Computed values

YCu3Rh4O12 (Im-3, cubic); r²SCAN+U; closest Cu–O contact distance 1.95 Å; closest Rh–O contact distance 1.99 Å; closest Y–O contact distance 2.57 Å
delta-GaSe, ε_[1-100] = +2%, uniaxial; HSE06+D3(BJ); computed bandgap energy 1.66 eV; vs experimental value: GaSe (P63mc): band gap 2.3 eV (film, 3 layers, 77 K, scanning tunnelling spectroscopy)
Ca5(BO3)3F (Cm, monoclinic), p-type carriers; HSE06 + spin-orbit coupling; maximum power factor per unit relaxation time (PF/τ) at 300 K 12 ×10¹⁰ W/(m K² s); maximum power factor per unit relaxation time (PF/τ) at 600 K 13 ×10¹⁰ W/(m K² s); maximum power factor per unit relaxation time (PF/τ) at 900 K 12 ×10¹⁰ W/(m K² s)
Ag6TeS2 (C2/c, monoclinic); HSE06; computed minimum direct energy gap 1.06 eV; computed Eg^SOC 0.90 eV; computed spin-orbit-corrected direct band-gap energy 1.01 eV
La3Pt7B2 (R-3m, rhombohedral); r²SCAN; elastic stiffness C11 269 GPa; elastic stiffness C12 118 GPa; elastic stiffness C13 120 GPa; elastic stiffness C33 253 GPa; elastic stiffness C44 52.4 GPa; elastic stiffness C14 6.2 GPa
4H-Ge (P63/mmc), +1% uniaxial strain along [0001]; SOGGA; strain energy 0.844 meV atom⁻¹; longitudinal stress in uniaxial tension (+) or compression (−) 1.240 GPa
Mn4Fe3Ga2 (P-1, triclinic); r²SCAN; formation enthalpy -0.06 eV/atom
CsTaOBrF3 (P1, triclinic); HSE06+D3(BJ); lowest ω_opt(Γ) (< 0 if imaginary) 58.57 cm-1